Simulation summary

- Zr2Ir (I4/mcm), +4.5% shear deformation between [100] and [001]: PBEsol (remark: without LO-TO splitting) ω_max(Γ) 208 cm⁻¹
- Mg2AuNi (P4/mmm): r2SCAN mean atomic volume 15.6 Å3/atom
- KScO2 (10-14) surface (R-3m), outermost layer O, subsurface KSc, from the bulk band edges: HSE06 surface electron affinity -0.44 eV
- A15 Nb3Pt, Mg(Pt), site fraction 1/8: r2SCAN substitutional energy 2.39 eV
- SiGe (110)/RuSi (110) heterojunction: r2SCAN+rVV10 with HSE06 band edges valence-band offset (SiGe minus RuSi) 0.00 eV, conduction-band offset (SiGe minus RuSi) 0.32 eV
- InSeS (P21/c), valence-band holes: HSE06 + spin-orbit coupling Seebeck coefficient α for a doping density of 1e+18/cm³ at 900 K 730 μV K⁻¹, Seebeck coefficient α for a doping density of 1e+19/cm³ at 900 K 532 μV K⁻¹, Seebeck coefficient α for a doping density of 1e+20/cm³ at 900 K 336 μV K⁻¹, Seebeck coefficient α for a doping density of 1e+21/cm³ at 900 K 158 μV K⁻¹
- TiIrZn (Cmcm): r2SCAN (remark: metallic, and in good metals electrons carry most of the heat) bulk-to-shear modulus ratio 2.40, longitudinal wave speed c_L 5.09 km/s, v_t 2.63 km/s, average sound velocity 2.95 km/s, Debye temperature θ_D 355 K, minimum lattice thermal conductivity κ_min 0.94 W m⁻¹ K⁻¹
- Pr3Zn11 (Immm): r2SCAN Fermi-level density of states 0.45 per eV per atom
- ThIrSb (F-43m), temperature: 900, bands: hse06, carriers: holes, doping: 19: strained cells' levels (r2SCAN, without spin-orbit coupling) deformation potential E_def of the valence band 1.0 eV
- Ga2AlBAs4 (P-42m): r2SCAN incompressibility 85 GPa
- zinc silicate (I-42m), valence-band holes: HSE06 + spin-orbit coupling peak thermoelectric power factor per relaxation time at room temperature 11 ×10¹⁰ W/(m K² s), peak thermoelectric power factor per relaxation time at 600 K 27 ×10¹⁰ W/(m K² s), peak thermoelectric power factor per relaxation time at 900 K 39 ×10¹⁰ W/(m K² s)
- AuCd-type MoPt, ε_[100] = -0.5%, uniaxial: WC calculated VBM–CBM gap 0.00 eV
- LaIrAuAl5 (Imm2): r2SCAN imaginary dielectric function ε_2 (interband only) at 0.5 eV 41, imaginary dielectric function ε_2 (interband only) at 0.75 eV 32, imaginary dielectric function ε_2 (interband only) at 1 eV 34, imaginary dielectric function ε_2 (interband only) at 1.25 eV 26, imaginary dielectric function ε_2 (interband only) at 1.5 eV 23, imaginary dielectric function ε_2 (interband only) at 2 eV 23
- Na5PuO6 (C2/m): r2SCAN C44 30.8 GPa, C55 40.8 GPa, C66 42.1 GPa, C15 11.8 GPa, C25 -1.8 GPa, C35 4.1 GPa
- Ba3Ge6O9N4 (P3), conduction electrons: r2SCAN + spin-orbit coupling Seebeck coefficient α for a doping density of 1e+18/cm³ at 900 K -521 μV K⁻¹, Seebeck coefficient α for a doping density of 1e+19/cm³ at 900 K -325 μV K⁻¹, Seebeck coefficient α for a doping density of 1e+20/cm³ at 900 K -147 μV K⁻¹
- BaMgTe2O7 (Ama2): r2SCAN mean atomic volume 14.2 Å3/atom; vs expt.: volume 14.04 Å³/atom (296 K, diffraction)